Computed values

Q: What does r²SCAN+rVV10 give for C26H24N2O4 [P-1]?
A: The average partial charge on carbon by Bader partitioning is 0.19 e, the average partial charge on hydrogen by Bader partitioning is 0.11 e, the average partial charge on oxygen by Bader partitioning is -1.25 e and the average partial charge on nitrogen by Bader partitioning is -1.35 e.

Task: estimate the DFT (r2SCAN) result for NpYCa2O6 [R3].
Answer: J_s 0.16 T

Q: What does DFT (r2SCAN) give for rock-salt ScN?
A: The temperature coefficient of the valence band edge at 300 K (fixed lattice) is -0.09 meV/K, the zero-point shift ΔE_VBM without lattice expansion is 28 meV and the VB edge energy shift ΔE_v at 300 K excluding lattice expansion is 10 meV.

Task: estimate the DFT (r2SCAN) result for GaS [Pnnm].
Answer: formation energy -0.71 eV atom⁻¹
In the lab, GaS (P63/mmc) shows a formation enthalpy of -210 kJ/mol, or -1.09 eV/atom (298 K, thermochemical tables).

Q: What does DFT (r2SCAN) give for Co2Ta2Hf3 [C2/m] (at a pressure of 8 GPa)?
A: The d_max from Hf to its first coordination shell is 3.252 Å and the volume strain ε_V is -4.449 %.

Task: estimate the vdW-DF2 result for LaMn2Sb2 [P-3m1].
Answer: mean atomic volume 28.3 Å3/atom

Task: estimate the HSE06+D3 result for zircon-type VHoO4.
Answer: bulk modulus B 153 GPa
When it is measured, the bulk modulus is 143 GPa (powder, high-pressure X-ray diffraction in argon).

Task: estimate the DFT (r2SCAN) result for RhGaAl2 [Cmcm].
Answer: number of electrons in occupied 4d states per Rh atom 8.5, occupied Rh 4d band centre relative to E_F -3.28 eV, number of electrons in occupied 4s states per Ga atom 1.1, occupied Ga 4s band centre relative to E_F -6.43 eV, number of electrons in occupied 4p states per Ga atom 2.0 and occupied Ga 4p band centre relative to E_F -4.35 eV